Task: estimate the GGA-PBEsol result for Nb5Pt [No. 12].
Answer: bulk elastic modulus 207 GPa

Q: What does mBEEF give for InPd3 [No. 221] (uniaxial strain ε = -1% along [001])?
A: The atomic volume is 15.8 A^3/atom.

Q: What does PBEsol+SOC give for C4Mo2SiZr [No. 156]?
A: The average DOS within approximately ±0.2 eV of the Fermi level is 0.347 states/eV per atom.

Q: What does HSE06 give for Ba4Ir3LuO12 [No. 166]?
A: The calculated lowest direct bandgap is 0.76 eV.

Task: estimate the r²SCAN result for Co2Fe2GeSiV2 [No. 115].
Answer: bare intraband plasma frequency ħω_p 1.76 eV, energy of the lowest-lying plasmon 21.47 eV, opaque-surface solar absorptance α_sol 43 %, VLT (10 nm film) 8 %, width of the photon-energy range with hyperbolic dispersion 0.00 eV and mean imaginary part of the interband dielectric function from 800 to 2500 nm 19

Q: What does r²SCAN give for a V_{Y}^0 center in Al2GaPt4Y [No. 166] (32-atom supercell)?
A: The average DOS within approximately ±0.4 eV of the Fermi level is 0.314 states/eV per atom.

Task: estimate the r²SCAN result for RuAs3 [P-1].
Answer: K/μ 1.43, longitudinal acoustic velocity 5.80 km s⁻¹, shear-wave speed cs 3.49 km s⁻¹, Debye velocity 3.86 km s⁻¹, Debye temperature θD 436 K and theoretical minimum κL 1.0 W/m-K

Q: What does r2SCAN+rVV10 give for CsMnTe2 [C2/m]?
A: The energy separation to the next valence band of the same spin is 0.28 eV.

Q: What does WC give for tetragonal tungsten trioxide [No. 129]?
A: The atomic volume is 13.9 A^3/atom.
Measurements on it find a volume of 13.83 Å³/atom (diffraction).

Q: What does r²SCAN give for Au2FePd5 [No. 139]?
A: The bulk resistivity times mean free path along the axis where the product is largest is 12.2 ×10⁻¹⁶ Ω m² and the transport spin polarisation is 53 %.

Q: What does r²SCAN give for F5ORu2 [No. 152]?
A: The K/μ is 1.41, the longitudinal acoustic velocity is 4.58 km s⁻¹, the shear-wave speed cs is 2.76 km s⁻¹, the Debye velocity is 3.06 km s⁻¹, the Debye temperature θD is 397 K and the theoretical minimum κL is 1.1 W/m-K.

Q: What does r2SCAN+rVV10 give for an Al(111) coating on TaN-ended Ta2N(−12−11) (ε-Fe2N structure) (remark: this method failed its lab check)?
A: The work of separation W_sep is 3.06 J/m2, the adhesion work (no more than twice the surface energy of the metal) is 2.06 J/m2 and the Young's contact angle is 0 °.

Q: What does r²SCAN give for La12Rh2Ir5 [C2/m]?
A: The rhodium electric field gradient (Vzz) is -5.89 ×10²¹ V/m² and the Rh-site field-gradient asymmetry parameter is 0.77.

Task: estimate the r²SCAN result for Sc3MgO [Pmmm].
Answer: formation enthalpy -1.28 eV per atom

Q: What does r²SCAN give for Sc4GeTe3 [Cmmm]?
A: The √⟨u²⟩ per Cartesian component for Sc at 0 K is 0.050 Å, the √⟨u²⟩ per Cartesian component for Ge at 0 K is 0.041 Å and the √⟨u²⟩ per Cartesian component for Te at 0 K is 0.038 Å.

Task: estimate the r2SCAN+U and HSE06 result for B2GeMnO6 [No. 148].
Answer: electronic dielectric constant 3.30, ε_ion 6.08, optical index n 1.82, double refraction 0.106, R (below Eg) 0.084 and clamped-ion polarisability 9.53 Å³ per formula unit

Task: estimate the r²SCAN result for a neutral Si vacancy in Sr3SiO5 [P4/ncc] (Si-rich).
Answer: formation energy E_f 12.85 eV

Q: What does r2SCAN+rVV10 give for C12H22O2 [No. 4]?
A: The per-atom electron population of the occupied C(2p) states is 3.0, the occupied C 2p band center relative to the valence band maximum is -4.20 eV, the per-atom electron population of the occupied H(1s) states is 0.7, the occupied H 1s band center relative to the valence band maximum is -4.89 eV, the per-atom electron population of the occupied O(2p) states is 4.8 and the occupied O 2p band center relative to the valence band maximum is -3.70 eV.

Task: estimate the r²SCAN result for Mg3Rh2Zn4 [No. 12].
Answer: formation enthalpy -0.35 eV per atom

Q: What does HSE06 give for AlAs2In2P [No. 156] (at a pressure of 3 GPa)?
A: The calculated VBM–CBM gap is 1.41 eV.

Task: estimate the HISS+SOC result for GaLaSe2 [No. 4].
Answer: bulk elastic modulus 56 GPa

Q: What does r²SCAN give for CaGe3 [No. 139]?
A: The median phonon energy weighted by contribution to the resistivity at 77 K is 8.9 meV.

Task: estimate the r2SCAN+rVV10 result for P63mc ZnO(10-10) on P63mc BeO(0001)A.
Answer: work of separation W_sep 1.52 J/m2, minimum interfacial distance 1.63 Å and interface dipole 0.739 eV

Task: estimate the HSE06 result for claudetite (arsenic trioxide).
Answer: calculated lowest direct bandgap 5.62 eV
As measured, it has a band gap of 4.0 eV (monoclinic).